Computed values

Cs2KYH6 (Fm-3m) | r²SCAN+U ΔSCF, scaled to measurement | est. first 4f-to-5d transition energy of Ce(III) in absorption: 2.14 eV
Al2BaSe4 (Cccm) | PBEsol ΔSCF, scaled to measurement | est. first 4f-to-5d transition energy of Ce(III) in absorption: 3.32 eV